Computed values

compound	space group	system	theory	remark	result	experiment
MnMo2F12	P-1	-	r²SCAN+U+rVV10	-	net magnetic moment μ 0.00 Bohr magnetons per atom	-
MoC (11-20) (P-6m2) deposited on Al2O3 (01-12) (R-3c)	-	-	r²SCAN+rVV10	-	minimum distance across the interface d_min 2.13 Å; dipole potential step across the interface 0.340 eV	-
EuNi3N3	P4/nmm	-	r2SCAN	the magnetic order is undecided	maximum local magnetic moment 6.48 μ_B; net magnetization 0.47 T; absolute spin polarisation at the Fermi level 87 %; ferromagnetic stabilization energy relative to the lowest competing magnetic order -35 meV per magnetic atom	-
ordered PbS0.25Se0.5Te0.25	R3m	+3% (11-20) biaxial strain, out-of-plane dimension fixed	PBEsol	-	lowest optical phonon frequency at Γ (imaginary shown as negative) 26.11 cm-1	-
orthorhombic inverse perovskite Ca3SiO	Pnma	-	r2SCAN	-	principal EFG component V_zz at the Si site -0.62 ×10²¹ V/m²; silicon electric field gradient (EFG) asymmetry parameter 0.82; principal EFG component V_zz at the O site -0.048 ×10²¹ V/m²; oxygen electric field gradient (EFG) asymmetry parameter 0.96; O NQCC (absolute value) 0.030 MHz; highest O NQR frequency 0.008 MHz	-
La6Ni4RuAl3Sn	P-6m2	-	r2SCAN	-	bare intraband plasma frequency ħω_p 2.15 eV; smallest principal Drude plasma energy ħω_p 1.69 eV; first (lowest) plasmon energy 12.70 eV; localised surface plasmon Q factor (−ε_1/ε_2) for 633 nm light 0.06; solar absorptivity of the opaque material 43 %; daylight transmission at 10 nm thickness 24 %	-
SrPt4P6	C2/c	neutral Pt-site vacancy, Wyckoff 4a, (x, y, z) = (0, 0, 0), Pt-rich chemical potentials	r2SCAN	-	E_f (unrelaxed) 3.86 eV; total magnetic moment change ΔM 0.0 μ_B	-
bismuth orthophosphate	P2_1/m	-	r2SCAN	-	bulk elastic modulus 62 GPa	BiPO4 (monazite-type monoclinic (phase II), P21/c): bulk modulus 101 GPa (300 K, high-pressure powder XRD)
Hg2MnTa2Se6	C2/m	-	r²SCAN+rVV10	-	Hg 5d partial density of states at the Fermi level per eV per Hg atom 0.001; Mn 3d partial density of states at the Fermi level per eV per Mn atom 0.068; Ta 5d partial density of states at the Fermi level per eV per Ta atom 0.17; Se 4p partial density of states at the Fermi level per eV per Se atom 0.033	-
Tl5TaS4Cl2	Amm2	-	r²SCAN+rVV10	-	atomic volume 30.7 Å³/atom	-
calcium magnesium nitride	P-3m1	Ca-on-Mg antisite	r²SCAN with HSE06 band edges	-	(+/0) level relative to the valence band maximum 0.22 eV; (+/0) level's depth below the conduction band minimum 3.03 eV	-
Fe2ZrGe	Fm-3m	-	r2SCAN	-	imaginary part of the interband dielectric function at 0.5 eV 44; imaginary part of the interband dielectric function at 0.75 eV 31; imaginary part of the interband dielectric function at 1 eV 34; imaginary part of the interband dielectric function at 1.25 eV 26; imaginary part of the interband dielectric function at 1.5 eV 20; imaginary part of the interband dielectric function at 2 eV 16	-
Hf3MoC4	R-3m	-	r2SCAN	-	reflection dip wavelength λ_dip 470 nm; R at the reflectance dip 37 %	-
MoS2 monolayer supported on Mo (111)	-	-	r²SCAN+rVV10	-	unrelaxed work of separation W_sep 2.294 J/m²; interface distance d 1.792 Å; WF of the contact 4.000 eV; vacuum level (VL) shift due to the added sheet 0.890 eV	-
La2NiRhBi4	P-4m2	-	r²SCAN+rVV10	-	ε′(633 nm) -2.8; imaginary part of the dielectric constant at a wavelength of 633 nm 12	-
KNb4O5F	P4/mmm	-	r2SCAN	-	L* value 72; CIELAB red-green coordinate a* -11; CIELAB b* 20; chroma (C*_ab) 23	-
beta-Sr2GeN2	-	p-type carriers	r²SCAN+SOC	The undoped crystal's own electrons and holes change the coefficient by 10 μV/K or more up to 10²⁰ per cm³ at 300 K, up to 10²⁰ at 600 K and up to 10²⁰ at 900 K, and the second set's often at heavier doping and lower temperature too. Those values, of which some even have their sign reversed, hang on the overlap, and on giving electrons and holes the same relaxation time. r2SCAN can close a real gap. HSE06 gives these bands a gap of 0.01 eV	peak relaxation-time-normalized power factor at 300 K 4.1 ×10¹⁰ W/(m K² s); peak relaxation-time-normalized power factor at 600 K 9.3 ×10¹⁰ W/(m K² s); peak relaxation-time-normalized power factor at 900 K 12 ×10¹⁰ W/(m K² s)	-
Ba3ZnAl4	Pmmn	(001) surface, ending in Ba over ZnAl2	r2SCAN	-	electron work function 2.35 eV	-
ordered Hg0.25Zn0.75Se	Pmn2_1	at T = 300 K	r²SCAN+rVV10	-	third-order force as a percentage of the second-order force for classical thermal displacements 23; four-phonon percentage of the total scattering rate of heat-carrying phonons 19; coherences' conductivity κ_C as a percentage of total lattice thermal conductivity 6	-
NiPd2Sn4	C2/m	-	r2SCAN	-	nearest-neighbour bond length d(Ni–Sn) 2.58 Å; nearest-neighbour bond length d(Pd–Sn) 2.69 Å	-
Pd2FeGa	I4/mmm	-	r2SCAN	-	formation energy from the elements -0.37 eV/atom	-
NbFeSb (110) (F-43m) covered by XeF3 (010) (P2_1/c)	-	-	r²SCAN+rVV10 with HSE06 band edges	-	VBM of XeF3 relative to NbFeSb -1.32 eV; CBM of XeF3 relative to NbFeSb 1.65 eV	-
amorphous Co87Nb13	-	-	r2SCAN	a learned potential made the glass	gravimetric density 8.911 g cm⁻³; mean coordination 12.55; average bond length 2.567 Å; formation energy relative to the pure elements 0.089 eV/atom	-
Ba2Cd2Sb3	C2/m	-	r²SCAN+rVV10 shifted to the HSE06 gap	-	n_∞ 3.58; high-frequency dielectric constant 12.8; n at 589 nm 4.19; zero-frequency electronic birefringence Δn(0) 0.260; birefringence (λ = 589 nm) 0.750; direct absorption edge (α = 1 μm⁻¹) 0.55 eV	-
Tl2NpI2Br4	C2/m	-	r²SCAN+rVV10	-	energy above the convex hull 27 meV/atom; cohesive energy (E_coh) 3.28 eV/atom; volumetric mass density 6.15 g cm⁻³; formation energy per atom including spin-orbit coupling -1.187 eV/atom	-
SrCeNi2Ge4	Amm2	-	r2SCAN	-	plasma frequency ω_p 3.03 eV; square root of the mean-square Fermi velocity 3.93 ×10⁵ m/s; ρ_0λ product 23.0 ×10⁻¹⁶ Ω m²; ħω_p,min 2.44 eV; maximum plasma energy ħω_p 3.43 eV; product of bulk resistivity and mean free path (ρ_0λ) along the optimal axis 19.3 ×10⁻¹⁶ Ω m²	-
Pd5AuAs	P4/mmm	-	r2SCAN	-	density of electronic states at ε_F 0.43 per eV per atom	-
EuGe2VO7	C2	151Eu Mössbauer spectrum	r2SCAN	-	δ(Eu) relative to EuF3 -4.0 mm/s	-
glassy aluminum boron silicon calcium oxide (B/(Al+B+Si+Ca) = 0.2, Si/(Al+B+Si+Ca) = 0.11, Ca/(Al+B+Si+Ca) = 0.07)	-	-	r²SCAN+rVV10	a learned potential made the glass; this method failed its lab check; its conductivities tend to be low	k_AF (T = 300 K) 1.11 W/mK; α(300 K) 0.493 mm²/s	-
MgV2O6	C2/c	electrons	r²SCAN+SOC	The electrons are so heavy that they may hop rather than move in bands, which the calculation assumes	Seebeck coefficient at 300 K and a carrier concentration of 1e+18 cm⁻³ -774 μV/K; Seebeck coefficient at 300 K and a carrier concentration of 1e+19 cm⁻³ -576 μV/K; Seebeck coefficient at 300 K and a carrier concentration of 1e+20 cm⁻³ -378 μV/K; Seebeck coefficient at 300 K and a carrier concentration of 1e+21 cm⁻³ -184 μV/K	-
SrLa3Ga2	Pmc2_1	-	r2SCAN	-	nearest-neighbour bond length d(La–Ga) 3.02 Å; nearest-neighbour bond length d(Sr–Ga) 3.26 Å	-
stannous monofluorophosphate	P2_1/c	-	r²SCAN+rVV10 and r²SCAN	-	wavenumber of the most intense infrared band 1077 cm-1; IR intensity of the most intense mode 1271 km/mol; combined IR intensity of all vibrational modes 4300 km/mol; highest longitudinal-optic (LO) polar mode frequency 1211 cm-1	-